Formula	Symmetry	Case	Theory	Remark	Result	lab value
La3 Np1 O7	P-1, no. 2	-	r²SCAN	-	effective mass m$_{n}$* for electrons 6° away from the c axis 17 m_0; electron effective mass m$_{e}$* (6° off the b-axis) 28 m_0	-
Cu3Co4ZrO12	Immm	-	r2SCAN+U	-	V$_{zz}$(Co) -4.39 ×10²¹ V/m²; η$_{Q}$(Co) 0.32; Co quadrupolar coupling magnitude 44.5 MHz; frequency of the uppermost Co NQR line 9.45 MHz; V$_{zz}$(Zr) -4.85 ×10²¹ V/m²; η$_{Q}$(Zr) 0.16	-
pyrochlore La2Hf2O7	Fd-3m	(111) surface	r2SCAN+rVV10	may be polar	surface energy 1.8 J m⁻²	-
Fe2 Rh1 Ti1	F-43m, no. 216	(110) surface, 4.2 Å film	PBEsol+SOC	doubtful	magnetic moment per atom 1.1 μ_B/atom	-
O2 Sn1	I-42d, no. 122	-	r2SCAN+U	-	volume 22 Å3/atom	O2 Sn1 (P42/mnm): volume 11.91 Å³/atom (diffraction)
Ge1 O4 Zn2	I-42m, no. 121	-	HSE06	-	ΔH$_{f}$ -1.6 eV per atom	-
MnRhVSe4	P1	-	r²SCAN	-	K$_{0}$ 64 GPa	-
Pt3 Rh2 Ru1	P2$_{1}$/m, no. 11	-	r²SCAN	-	intraband plasma frequency 4.83 eV; √⟨v_F²⟩ 3.24 ×10⁵ m/s; ρ$_{0}$ × λ 7.51 ×10⁻¹⁶ Ω m²; minimum unscreened plasma frequency 4.27 eV; maximum plasma frequency 5.42 eV; electrical resistivity times electron mean free path (ρ·λ) for transport along the best axis 6.30 ×10⁻¹⁶ Ω m²	-
W3Mo	Immm	(101) surface, ending in Mo over W	r²SCAN	-	workfunction 3.9 eV	-
Ca1 Li1 N1 Sn1	I4mm, no. 107	-	r²SCAN	-	V$_{zz}$(Li) -0.30 ×10²¹ V/m²; η$_{Q}$(Li) 0.00; Li quadrupolar coupling magnitude 0.291 MHz; frequency of the uppermost Li NQR line 0.146 MHz; V$_{zz}$(Ca) 7.06 ×10²¹ V/m²; η$_{Q}$(Ca) 0.00	-
Ba2 O9 P2 Te1	P-1, no. 2	-	r²SCAN	-	Ba-projected ⟨ω$_{ph}$⟩ 98 1/cm; P-projected ⟨ω$_{ph}$⟩ 631 1/cm; Te-projected ⟨ω$_{ph}$⟩ 179 1/cm; O-projected ⟨ω$_{ph}$⟩ 472 1/cm	-
As1 Ge1 P1 Zn1	R3m, no. 160	-	r²SCAN	-	450 nm reflectance 36 %; 550 nm reflectance 35 %; 633 nm reflectance 34 %; 650 nm reflectance 35 %	-
Mn1 Ni3 Zr2	P6$_{3}$/mmc, no. 194	-	r²SCAN	-	intraband plasma frequency 1.97 eV; √⟨v_F²⟩ 1.55 ×10⁵ m/s; ρ$_{0}$ × λ 21.9 ×10⁻¹⁶ Ω m²; minimum unscreened plasma frequency 1.92 eV; maximum plasma frequency 2.06 eV; electrical resistivity times electron mean free path (ρ·λ) for transport along the best axis 19.7 ×10⁻¹⁶ Ω m²	-
LiAgAt2	P3m1	-	r2SCAN+rVV10	-	occupation n_4d per Ag atom 9.9; DOS-weighted average of E − E$_{VBM}$ over occupied Ag 4d states -3.06 eV; occupation n_6p per At atom 5.5; DOS-weighted average of E − E$_{VBM}$ over occupied At 6p states -2.06 eV	-
La1 Mg2 N4 Nb1	Pmn2$_{1}$, no. 31	(010) surface, Mg$_{2}$N$_{2}$ termination above N	r²SCAN	-	Δz of surface Mg (positive away from the slab center) -0.24 Å; Δz of surface N (positive away from the slab center) -0.12 Å	-
Ca1 O1	-	substitutional Mg on the Ca site ($\mathrm{Mg_{Ca}}$), in the growth that favours it most	r2SCAN with HSE06 band edges	-	E$_{form}$ (E$_{F}$ at midgap) 0.73 eV	-
CaNb2O6	Pbam	holes	r2SCAN+SOC	-	maximum power factor per unit relaxation time (PF/τ) at 300 K 11 ×10¹⁰ W/(m K² s); maximum power factor per unit relaxation time (PF/τ) at 600 K 25 ×10¹⁰ W/(m K² s); maximum power factor per unit relaxation time (PF/τ) at 900 K 36 ×10¹⁰ W/(m K² s)	-
Au1 Pd3 Ta4	Pm, no. 6	-0.5% biaxial strain in the (100) plane	GGA-PBEsol	-	density of states within about 0.2 eV of the Fermi energy 0.706 states/eV per atom	-
C$_{4}$H$_{4}$N$_{6}$	Fdd2, no. 43	-	r2SCAN+rVV10	-	convex hull distance ΔE$_{hull}$ 451 meV per atom; cohesive energy 4.65 eV per atom; mass density 1.59 g/cm3	-
S2 Sc3 Te2	C2/m, no. 12	at 300 K	r²SCAN	-	phonon frequency at which cumulative κ$_{lat}$ reaches 50% of the total 55 1/cm; phonon frequency at which cumulative κ$_{lat}$ reaches 90% of the total 116 1/cm	-
Ir2 Sc3 Y1	Pmc2$_{1}$, no. 26	-	r²SCAN	-	interband imaginary permittivity ε″ at 3 eV 14; interband imaginary permittivity ε″ at 5 eV 9.2	-
Cd7 Hg1 S7 Se1	R3m, no. 160	-	HSE06	-	calculated bandgap 1.1 eV	-
O6 Pd1 Sn1 Sr2	P2$_{1}$/c, no. 14	-	HSE06	-	calculated E$_{g}$^dir 2.00 eV; calculated E$_{gap}$ with SO coupling 1.97 eV; calculated min. direct gap (incl. SOC) 1.97 eV	-
Co1 Sn1 Zn1	Cmcm, no. 63	-	r²SCAN	metallic, and in good metals electrons carry most of the heat	ratio of bulk modulus to shear modulus 1.68; speed of longitudinal sound waves 4.75 km s⁻¹; S-wave velocity V$_{S}$ 2.74 km s⁻¹; Debye-averaged speed of sound 3.04 km s⁻¹; Debye temperature (Θ$_{D}$) 365 K; minimum lattice contribution to the thermal conductivity 0.92 W m-1 K-1	-